First-principles data

At the r2SCAN+U+rVV10 level, C6H12CuN6O10 in P-1, #2 shows an E_hull of 308 meV per atom and a crystal density of 2.09 g/cc.

At the DFT (r2SCAN) level, double perovskite Sr2DyNbO6 (for T = 300 K) shows a 100 × F_cubic/F_harmonic at classical thermal displacements of 15, a % of heat-carrying phonon scattering from 4ph processes of 12 and a percentage contribution of tunneling to thermal conductivity of 17.

At the r2SCAN, intrinsic part, bands filled at 300 K level, SbTe3 in P4/mmm, #123 shows a spin Hall conductivity σSH from the r2SCAN meta-GGA of -36 ħ/e S/cm and a r2SCAN spin Hall conductivity with spin polarization parallel to the spin current of 24 ħ/e S/cm.

According to r2SCAN+SOC, electrons as charge carriers in CsSb2F7 in C2/c, #15 has a Seebeck coefficient at 300 K and a carrier concentration of 1e+18 cm⁻³ of -573 μV K⁻¹, a Seebeck coefficient at 300 K and a carrier concentration of 1e+19 cm⁻³ of -376 μV K⁻¹, a Seebeck coefficient at 300 K and a carrier concentration of 1e+20 cm⁻³ of -187 μV K⁻¹ and a Seebeck coefficient at 300 K and a carrier concentration of 1e+21 cm⁻³ of -40 μV K⁻¹.

At the r2SCAN+rVV10 level, CsGdMnTe3 in Cmcm, #63 shows a separation of the two highest valence bands in the VBM spin channel of 0.00 eV.

At the DFT (r2SCAN) level, the (101) Ti5RhSb2 surface in I4/mcm, #140 (4.6 Å slab) shows a surface formation energy of 1.46 J/m2.

According to DFT (r2SCAN), RuPd2Pt2 in R-3m has a NN Ru–Pt separation of 2.69 Å and a minimum Pd–Pd interatomic distance of 2.75 Å.

According to r2SCAN+U shifted to the HSE06 gap, MnCrGeF6 in Cc, #9 has an optical absorption edge at 1 μm⁻¹ (direct transitions only) of 4.95 eV, a calculated E_onset − Eg of 0.44 eV, an optical absorption edge at 10 μm⁻¹ (direct transitions only) of 6.07 eV, an α at 589 nm (direct transitions only) of 0.00 per μm and a theoretical maximum power conversion efficiency of a 0.5 μm thick solar cell from direct absorption of 0.0 %.

At the DFT (r2SCAN) level, Li2DyYS4 in P2/m, #10 shows a mean Bader basin volume V_Bader of Li of 3.9 Å3, a mean Bader basin volume V_Bader of Dy of 15.3 Å3, a mean Bader basin volume V_Bader of Y of 14.1 Å3 and a mean Bader basin volume V_Bader of S of 31.5 Å3.

At the HSE06+SOC level, electrons as charge carriers in Sr3Lu4O9 in R3, #146 shows a Seebeck coefficient at 900 K and a carrier concentration of 1e+18 cm⁻³ of -525 μV K⁻¹, a Seebeck coefficient at 900 K and a carrier concentration of 1e+19 cm⁻³ of -328 μV K⁻¹ and a Seebeck coefficient at 900 K and a carrier concentration of 1e+20 cm⁻³ of -148 μV K⁻¹.

At the DFT (r2SCAN) level, Li8Sb2S in Immm shows a calculated energy band gap of 1.04 eV.

According to DFT (r2SCAN), Ag4In in I4/m (remark: metallic, and in good metals electrons carry most of the heat) has a K/G of 4.02, a longitudinal sound velocity of 3.54 km/s, a shear sound velocity of 1.53 km/s, a mean sound speed of 1.73 km/s, a Debye temperature θD of 196 K and a minimum phonon thermal conductivity of 0.53 W/mK.

According to PBE0, a nearest-neighbor Hf_Al–Hf_Al pair in theta-Al2O3 (remark: the host may rearrange around Hf_Al–Hf_Al(-1); the host may rearrange around Hf_Al–Hf_Al(-2)) has a (−1/−2) double acceptor level above the valence band of 6.40 eV.

According to hybrid DFT (HSE06), Hf substituting for Lu in Lu2MnSe4 in I41/amd (1 in 8) (remark: doubtful: the moment doesn't fit the electron count, so bands are partly filled on this k-mesh) has a calculated maximum gap around the Fermi energy of 1.276 eV, a calculated electronic gap between occupied and empty levels of 0.000 eV, a total spin moment ms of the cell of 19.5 Bohr magnetons and a largest on-site spin moment of 4.461 Bohr magnetons.

According to r2SCAN and r2SCAN+rVV10, InTeSe in P21/c, #14 has a static εr of 22.0.

At the DFT (r2SCAN) level, TiNiIrZn in F-43m shows a bandgap calculated with spin–orbit coupling (SOC) of 0.00 eV.

According to HSE06, with r2SCAN's spin-orbit correction, Al4As2S3 in Cc, #9 (wavelength: 266, thickness: 1200, diameter: 40, bias: 3, gap: HSE06, bands: semilocal) has a calculated energy gap of the photodiode's absorbing layer of 2.81 eV.

At the DFT (r2SCAN) level, an electron trapped by its own lattice distortion in BaPt2P3 in P21/c, #14 (remark: no self-trapped carrier was found) shows a polaron self-trapping energy of 0.00 eV.

At the r2SCAN+U+rVV10 level, Rb3MnBr7 in P4/mbm, #127 shows a magnetic moment of 0.27 μ_B/atom.

According to PET-MAD-S 1.6 (machine-learned potential), In2AgZn in P4mm, #99 has a lowest zone-center optical phonon frequency (negative if imaginary) of 24.03 cm^-1.

At the DFT (r2SCAN) level, chalcopyrite ZnSnP2 ((001)-plane biaxial strain: -2%) shows a calculated energy band gap of 1.28 eV. In the lab, unstrained ZnSnP2 (I-42d) shows a band gap of 1.68 eV.

According to DFT (r2SCAN), the (001) DyOs2Si2 surface in I4/mmm, #139 (terminated by half a plane of Dy over Si) has a surface formation energy of 1.71 J/m2.

According to DFT (r2SCAN), HfW2Fe9 in R-3m, #166 has an electric field gradient Vzz at Hf of 19.2 ×10²¹ V/m², an asymmetry parameter of the electric field gradient at Hf of 0.00, a magnitude of CQ(Hf) of 1561 MHz, a highest Hf NQR frequency of 334 MHz, an electric field gradient Vzz at W of 11.2 ×10²¹ V/m² and an asymmetry parameter of the electric field gradient at W of 0.00.

At the DFT (r2SCAN) level, La4GeSi3 in Pmm2, #25 shows a heat of formation of -0.83 eV atom⁻¹.